cubic Fe2Pa in No. 227; r2SCAN, harmonic; ratio of the lowest phonon gap's upper edge to its lower (1 if there is no gap) by r2SCAN 1.19; zero-point energy by r2SCAN 27.1 meV per atom; vibrational entropy at 298 K by r2SCAN 114.3 J/(mol K)
monoclinic GeIrTe in No. 14; DFT-r2SCAN; isochoric heat capacity (50 K) 19.2 J/(mol K); isochoric heat capacity (100 K) 47.1 J/(mol K); isochoric heat capacity (200 K) 65.7 J/(mol K); isochoric heat capacity (298 K) 70.5 J/(mol K); isochoric heat capacity (600 K) 73.8 J/(mol K); isochoric heat capacity (1000 K) 74.4 J/(mol K)
monoclinic HfLa2CaAs4 in No. 10; r2SCAN+rVV10; energy above hull 76 meV/atom; cohesive energy 5.22 eV/atom; states at Fermi level 0.12 per eV per atom; unenhanced Sommerfeld coefficient 2.24 mJ/(mol K²); density 6.44 g/cm³; formation energy with spin-orbit coupling -1.525 eV/atom
B20 RhGe in P213; DFT-r2SCAN; energy above hull 66 meV/atom; cohesive energy 5.15 eV/atom; states at Fermi level 0.15 per eV per atom; unenhanced Sommerfeld coefficient 0.72 mJ/(mol K²); density 9.88 g/cm³ [experiment: Sommerfeld coefficient 2.9 mJ/(mol K²) (from 4 to 7 K, from the heat capacity, on a polycrystal); RhGe (Pnma): density 9.7 g/cm³ (experimental, not X-ray)]
rhombohedral RhNi2Ba2 in No. 166; r2SCAN+rVV10; energy above hull 18 meV/atom; cohesive energy 4.12 eV/atom; states at Fermi level 0.51 per eV per atom; unenhanced Sommerfeld coefficient 5.95 mJ/(mol K²); density 5.83 g/cm³
α-HIO3; r2SCAN+rVV10; vibrational entropy (50 K) 9.5 J/(mol K); vibrational entropy (100 K) 28.5 J/(mol K); vibrational entropy (200 K) 65.0 J/(mol K); vibrational entropy (298 K) 95.0 J/(mol K); vibrational entropy (600 K) 161.0 J/(mol K); vibrational entropy (1000 K) 216.5 J/(mol K) [experiment: standard entropy 118 J/(mol K)]
orthorhombic ordered SnTe0.75Se0.25 in No. 65; r2SCAN+rVV10; energy above hull 23 meV/atom; cohesive energy 3.32 eV/atom; states at Fermi level 0.011 per eV per atom; unenhanced Sommerfeld coefficient 0.06 mJ/(mol K²); density 6.38 g/cm³; formation energy with spin-orbit coupling -0.297 eV/atom
tetragonal Co2ErGe2 in No. 139; DFT-r2SCAN; energy above hull 0.0 meV/atom; states at Fermi level 0.47 per eV per atom; unenhanced Sommerfeld coefficient 5.60 mJ/(mol K²); density 9.24 g/cm³; net moment without 4f moments 0.00 μB per formula unit
monoclinic Cu3Pd4Fe2 in No. 12; DFT-r2SCAN; energy above hull 34 meV/atom; cohesive energy 4.27 eV/atom; states at Fermi level 0.43 per eV per atom; unenhanced Sommerfeld coefficient 9.09 mJ/(mol K²); density 10.11 g/cm³
monoclinic C6H10S in No. 15; r2SCAN+rVV10; isochoric heat capacity (50 K) 46 J/(mol K); isochoric heat capacity (100 K) 76 J/(mol K); isochoric heat capacity (200 K) 116 J/(mol K); isochoric heat capacity (298 K) 151 J/(mol K); isochoric heat capacity (600 K) 248 J/(mol K); isochoric heat capacity (1000 K) 316 J/(mol K)
cubic ordered Hg0.25Cd0.75Te in No. 215; r2SCAN+rVV10; isochoric heat capacity (50 K) 27.6 J/(mol K); isochoric heat capacity (100 K) 41.4 J/(mol K); isochoric heat capacity (200 K) 47.4 J/(mol K); isochoric heat capacity (298 K) 48.8 J/(mol K); isochoric heat capacity (600 K) 49.6 J/(mol K); isochoric heat capacity (1000 K) 49.8 J/(mol K)
tau-boride Sn2Ni21B6; DFT-r2SCAN; energy above hull 0.0 meV/atom; cohesive energy 5.14 eV/atom; states at Fermi level 0.55 per eV per atom; unenhanced Sommerfeld coefficient 37.4 mJ/(mol K²); density 8.84 g/cm³; formation energy with spin-orbit coupling -0.261 eV/atom
orthorhombic TiGe3O8 in No. 21; DFT-r2SCAN; mean linear thermal expansion coefficient at 300 K 3.794 10⁻⁶/K; mean Grüneisen parameter at 300 K 0.826; heat capacity at constant pressure at 300 K 209.6 J/(mol K); entropy at 298.15 K 175.4 J/(mol K)
3R-AlCuO2; DFT-r2SCAN; isochoric heat capacity (50 K) 9.6 J/(mol K); isochoric heat capacity (100 K) 24.0 J/(mol K); isochoric heat capacity (200 K) 51.6 J/(mol K); isochoric heat capacity (298 K) 70.0 J/(mol K); isochoric heat capacity (600 K) 90.4 J/(mol K); isochoric heat capacity (1000 K) 96.0 J/(mol K)
Ti6Co5Cu in Immm; PBEsol+DMFT; electronic heat capacity coefficient γ 59.84 mJ/(mol K²)
rhombohedral NiAg2O2 in No. 166; r2SCAN+U; vibrational entropy (50 K) 15.5 J/(mol K); vibrational entropy (100 K) 49.0 J/(mol K); vibrational entropy (200 K) 106.5 J/(mol K); vibrational entropy (298 K) 149.0 J/(mol K); vibrational entropy (600 K) 231.0 J/(mol K); vibrational entropy (1000 K) 293.5 J/(mol K)
monoclinic Mn2CuF9 in No. 12; r2SCAN+U; energy above hull 54 meV/atom; states at Fermi level 0.008 per eV per atom; unenhanced Sommerfeld coefficient 0.2 mJ/(mol K²); density 3.46 g/cm³
VGeSi in I4mm; DFT-PBEsol; lowest optical phonon at the zone centre (negative if imaginary) 219.8 cm⁻¹; mean linear thermal expansion coefficient at 300 K 9.716 10⁻⁶/K; thermal expansion coefficient across the c axis at 300 K 9.078 10⁻⁶/K; thermal expansion coefficient along the c axis at 300 K 10.99 10⁻⁶/K; mean Grüneisen parameter at 300 K 1.716; heat capacity at constant pressure at 300 K 68.49 J/(mol K)
monoclinic Fe2Y2Ge2C in No. 12; DFT-r2SCAN; energy above hull 0.0 meV/atom; cohesive energy 5.29 eV/atom; states at Fermi level 0.29 per eV per atom; unenhanced Sommerfeld coefficient 4.69 mJ/(mol K²); density 6.38 g/cm³
CaMn4Ge6 in I-42m; PBEsol+DMFT; electronic heat capacity coefficient γ 114.7 mJ/(mol K²)
rhombohedral TaMg3ON3 in No. 160; r2SCAN, harmonic, at constant volume; harmonic heat capacity at 298 K by r2SCAN 144.8 J/(mol K)
Y5Co2Ir in I4/mcm; DFT-r2SCAN; energy above hull 49 meV/atom; cohesive energy 4.96 eV/atom; states at Fermi level 0.74 per eV per atom; unenhanced Sommerfeld coefficient 14.08 mJ/(mol K²); density 6.85 g/cm³; formation energy with spin-orbit coupling -0.307 eV/atom
rhombohedral SnHfNi2O6 in No. 146; r2SCAN+U; vibrational entropy (50 K) 9 J/(mol K); vibrational entropy (100 K) 40 J/(mol K); vibrational entropy (200 K) 118 J/(mol K); vibrational entropy (298 K) 187 J/(mol K); vibrational entropy (600 K) 338 J/(mol K); vibrational entropy (1000 K) 459 J/(mol K)
orthorhombic CoSO4 in No. 63; r2SCAN+U, quasi-harmonic to first order, at constant pressure, with the electrons' part, if any; heat capacity at constant pressure at 300 K by r2SCAN+U 98.4 J/(mol K) [experiment: heat capacity 103 J/(mol K) (298.15 K, low-temperature calorimetry by Weller)]